| Compound | Symmetry | Theory | Result | measured |
|---|---|---|---|---|
| Pt5Al3 | Cmmm | DFT (r2SCAN) | energy above the convex hull 6 meV atom⁻¹; E_coh per atom 5.85 eV per atom; DOS at the Fermi level 0.29 per eV per atom; Sommerfeld constant without mass enhancement 5.52 mJ/(mol K²); mass density 15.07 g cm⁻³; spin-orbit-corrected formation energy per atom -0.919 eV per atom | Pt5Al3 (Pbam): formation enthalpy = -704 kJ/mol, or -0.9121 eV/atom (quoted from the de Boer and Pretorius compilations); Pt5Al3 (Pbam): density = 15.342 g/cm³ (X-ray) |
| monoclinic La2AuAl2 | #12 | DFT (r2SCAN) | energy above the convex hull 55 meV atom⁻¹; E_coh per atom 4.32 eV per atom; DOS at the Fermi level 0.79 per eV per atom; Sommerfeld constant without mass enhancement 9.25 mJ/(mol K²); mass density 6.84 g cm⁻³; spin-orbit-corrected formation energy per atom -0.649 eV per atom | - |
| hexagonal AlCo6P4 | #187 | PBEsol+DMFT | linear specific heat coefficient γ 24.35 mJ/(mol K²) | - |
| tetragonal copper aluminum ditelluride (CuAlTe2) | #122 | DFT (r2SCAN) | heat-capacity-weighted average of the mode Grüneisen parameters at 300 K 1.023; isobaric heat capacity at 300 K 94.32 J/(mol K); standard entropy at 298.15 K 149.56 J/(mol K) | - |